DFT results

Crystal & Space group & Case & Theory & Remark & Total magnetic moment per atom [μ_B/atom] & lab value \\
\hline
BaAg$_2$RuBr$_8$ & P$\bar{1}$ & - & r2SCAN+rVV10 & - & 0.00 & - \\
EuSc3S6 & P21/m & - & r2SCAN & - & 0.00 & - \\
Y$_2$RuSi$_2$ & C2/m & - & r2SCAN & - & 0.05 & - \\
ErCu3S3 & R-3 & - & r2SCAN & 4f moments left out & 0.00 & - \\
chromium(III) fluoride & Pm$\bar{3}$m & - & optB86b-vdW+U & - & 0.75 & - \\
Sn3Te4 & R-3m & - & optB86b-vdW & - & 0.00 & - \\
Ag2MnTi2S6 & P-31m & - & r2SCAN & - & 0.00 & - \\
NaAg$_2$TcF$_8$ & P2/m & - & r2SCAN+rVV10 & - & 0.00 & - \\
ScMnGe2 & Pbam & - & r2SCAN & - & 0.00 & - \\
Gd$_2$CoSiI$_2$ & P3m1 & - & r2SCAN+rVV10 & - & 2.28 & - \\
Ni3Fe & I4/mmm & on the lattice of Ni3Sn & r2SCAN & - & 1.35 & unstrained Ni3Fe (Cu3Au type, Pm-3m): saturation moment per atom 1.2 μB (0 K, ordered state) \\
Nb$_3$Mo & P4/mmm & - & r2SCAN & - & 0.00 & - \\
Lu$_8$Hf$_6$O$_{23}$ & P1 & - & r2SCAN & - & 0.00 & - \\
LuNiF6 & C2/m & - & r2SCAN+U & - & 0.12 & - \\
La$_3$ZnSi$_2$ & Cmcm & - & r2SCAN+rVV10 & - & 0.00 & - \\
Ba2CuBr6 & P21/c & - & r2SCAN+rVV10 & - & 0.11 & - \\
Y$_3$Co$_2$Ga$_9$ & Immm & - & r2SCAN & - & 0.00 & - \\
ZrMo2O5 & Pmmn & - & r2SCAN & - & 0.00 & - \\
HfCoSi$_3$ & Cmmm & - & r2SCAN & - & 0.00 & - \\
MgMn$_2$Au$_3$ & P4/mmm & - & HSE06 & not the ground state & 1.52 & - \\
CaV2O6 & C2/m & - & r2SCAN & - & 0.00 & - \\
PuSn$_3$ & Pm$\bar{3}$m & - & PBEsol+SOC & not the ground state & 1.19 & - \\
Fe$_2$Pd$_5$Pt$_2$ & C2/m & - & r2SCAN & - & 0.99 & - \\
Ni5Au & P4/mmm & - & PBEsol & - & 0.46 & - \\
SFRO & C2/m & - & r2SCAN+U & - & 0.30 & Sr2FeReO6 (I4/m): saturation moment per atom 0.323 μB (polycrystal, 4 K, extraction magnetometry at 30 T) \\
CoSn(SO$_4$)$_2$ & P$\bar{1}$ & - & r2SCAN+U & - & 0.00 & - \\
ThOS & P4/nmm & - & r2SCAN & - & 0.00 & - \\
VPd$_6$In & P4/mmm & - & r2SCAN & - & 0.00 & - \\
La$_5$Fe$_2$B$_6$ & R$\bar{3}$m & - & r2SCAN+rVV10 & - & 0.00 & - \\
Cr$_2$Rh$_3$ & I4/mmm & - & PBEsol+SOC & - & 0.82 & - \\
Pb$_3$FeNb$_2$O$_9$ & P$\bar{3}$m1 & on the lattice of Ba3FeNb2O9 & vdW-DF & - & 0.27 & - \\
MnFe$_5$CoNi & Immm & - & r2SCAN & - & 2.38 & - \\